At the HSE06 level, Tl3Ce2NpSe6 in C2/m shows a computed band gap of 2.0 eV.
According to r2SCAN with spin–orbit coupling, triclinic C16H13N3 in #2 has a r2SCAN gap with the coupling of 2.11 eV.
At the r2SCAN with spin–orbit coupling level, holes in orthorhombic AgCsBr2 in #63 shows a Seebeck coefficient at 300 K (doping 1e+18 per cm³) of 664 μV/K, a Seebeck coefficient at 300 K (doping 1e+19 per cm³) of 466 μV/K, a Seebeck coefficient at 300 K (doping 1e+20 per cm³) of 267 μV/K and a Seebeck coefficient at 300 K (doping 1e+21 per cm³) of 79 μV/K.
At the r2SCAN with spin–orbit coupling level, conduction electrons in tetragonal CaBa4F10 in #87 shows a highest power factor over relaxation time (with a coefficient of at least 100 microvolt per K, 300 K) of 3.1 ×10¹⁰ W/(m K² s).
At the r2SCAN+rVV10 level, Ru2FeSi in Fm-3m shows an energy of formation of -0.5 eV per atom.
According to DD-RSH-CAM, a missing carbon atom (v_{C}) in tetragonal CaC2 (calcium dicarbide) in #139 has a transition level above valence band (+1/0) of 2.51 eV and a transition level below conduction band (+1/0) of 1.42 eV.
At the r²SCAN level, monoclinic Co2GeP in #14 shows a net moment of 0.0 μB per atom.
According to r²SCAN, monoclinic SnPtSr2O6 in #14 has an energy above hull of 31 meV/atom, a cohesive energy of 5.03 eV/atom, a density of 7.57 g/cm³ and a formation energy with spin-orbit coupling of -2.081 eV/atom.
According to HSE06, rhombohedral AlScCO in #166 has a computed least direct gap of 2.42 eV and a computed band gap with spin-orbit coupling of 1.17 eV.
According to r2SCAN+rVV10 shifted to the HSE06 gap, orthorhombic Sr2SiS4 in #62 has a refractive index at long wavelengths of 2.00, an electronic permittivity of 4.01, a refractive index at 589 nm of 2.06, a birefringence at long wavelengths of 0.015, a birefringence at 589 nm of 0.015 and a Abbe number of 24.
According to r²SCAN, La5Sn in C2/m has a width of hyperbolic range of 0.00 eV and a mean interband ε2 from 800 to 2500 nm of 54.
According to strained cells' levels (r2SCAN, without spin-orbit coupling), Sr3LuBi3 in P213 (temperature: 600, bands: hse06, carriers: holes, doping: 19) has a holes' deformation potential of 0.6 eV.
According to r2SCAN+rVV10, monoclinic CsN2H6Cl in #15 has a volume of 13 Å³ per atom.
According to r2SCAN with spin–orbit coupling, wurtzite cadmium monosulfide has a undoped Seebeck coefficient (a, 900 K) of -673 μV/K and a undoped Seebeck coefficient (c, 900 K) of -702 μV/K.
According to DD-RSH-CAM, interstitial H in ZnGa2Se4 in P-42m has a transition level above valence band (+1/-1) of 2.19 eV and a transition level below conduction band (+1/-1) of 0.41 eV.
At the r²SCAN level, C40 chromium disilicide (biaxially strained by -0.5% in the (0001) plane) shows a lowest optical phonon at the zone centre (negative if imaginary) of 210.6 cm⁻¹, a mean lattice thermal conductivity at 300 K of 29.78 W/(m K), a lattice thermal conductivity across the c axis at 300 K of 27.44 W/(m K), a lattice thermal conductivity along the c axis at 300 K of 34.46 W/(m K) and a mean lattice thermal conductivity at 300 K with a single isotope of each element of 31.94 W/(m K). When unstrained CrSi2 (P6222) is measured, the thermal conductivity is 6.28 W/(m K), the thermal conductivity is 10.5 W/(m K) (single crystal, in the basal plane, 300 K, less the electrons' part) and the thermal conductivity is 14.5 W/(m K) (single crystal, along c, 300 K, less the electrons' part).
According to r²SCAN, the (40-41) surface of K3NaSn4O6 in R3 (remark: perhaps lowered by a distortion) has a surface energy of 0.5 J/m².
According to r2SCAN+rVV10 shifted to the HSE06 gap, monoclinic Sn2PuF8 in #12 has a refractive index at 589 nm (nearly perpendicular to the bc plane) of 1.90, a refractive index at 589 nm (at 5° from c) of 2.00 and a refractive index at 589 nm (along b) of 2.12.
At the r2SCAN+rVV10 level, monoclinic SrTeS2 in #15 shows an electrons per atom (filled shells, Te 5s) of 1.8, a band centre from the valence band top (filled shells, Te 5s) of -11.22 eV, an electrons per atom (filled shells, Te 5p) of 3.8, a band centre from the valence band top (filled shells, Te 5p) of -2.97 eV, an electrons per atom (filled shells, S 3p) of 4.9 and a band centre from the valence band top (filled shells, S 3p) of -2.66 eV.
At the PBEsol+DMFT at 600 K with a fixed double counting, paramagnetic level, orthorhombic Ni5Ca6LiN6 in #47 (double counting: fixed, bands: pbesol, kelvin: 600) shows a paramagnet's gap by DMFT of 0.0 eV, a mass enhancement by DMFT of 3.75, an electronic heat capacity coefficient γ by DMFT, per formula unit of 153.1 mJ/(mol K²), a paramagnet's largest lasting local moment along one axis by DMFT of 0.74 μB and a largest instantaneous local moment along one axis by DMFT of 1.10 μB.
According to SevenNet-l3i5 (machine-learned potential), PdPt3Ga8 in Pm-3m has a shear modulus (Hill average) of 3.27 GPa, a Young's modulus (Hill average) of 9.71 GPa, an elastic constant C11 of 93.06 GPa, an elastic constant C12 of 91.02 GPa, an elastic constant C44 of 6.77 GPa and a Poisson's ratio (Hill average) of 0.482.
According to r2SCAN with spin–orbit coupling, InI in Cmcm has a undoped carriers of each sign (600 K) of 1.8e+14 per cm³ and a undoped carriers of each sign (900 K) of 2.1e+16 per cm³.
At the r2SCAN+rVV10 level, C2H14B2N2 in P21/c shows an electron density of states mass of 1.4 m_e, an effective density of conduction states at 300 K of 4.2e+19 per cm³, a distance to the next conduction band of 0.27 eV, a hole mass of 7.8 m_e, a hole density of states mass of 12 m_e and an effective density of valence states at 300 K of 1e+21 per cm³.
According to r2SCAN with HSE06 band edges, an aluminum atom occupying a zinc lattice site (Al_{Zn}) in triclinic TaZnO3F in #2 (growth conditions most conducive to defect formation) (remark: further charges may be stable) has a formation energy with Fermi level at valence band top (charge +1) of -2.86 eV and a formation energy with Fermi level at valence band top (charge 0) of 1.97 eV.